LaP3H6O12 (P-6, Z = 1, 298 K, diffraction) was studied experimentally, and its volume of the conventional unit cell equals 240 Å³.

Cu3Sn (Cmcm, 80 atoms per cell, 293 K, diffraction) was studied experimentally, and its volume of the conventional unit cell equals 1143 Å³.

As measured, VSe (NiAs type (B8), P63/mmc, 4 atoms per cell) is found to have a volume of the conventional unit cell of 66.86 Å³.

MnSiRu2 (Fm-3m, Z = 4, powder) was studied experimentally, and its volume of the conventional unit cell equals 204 Å³.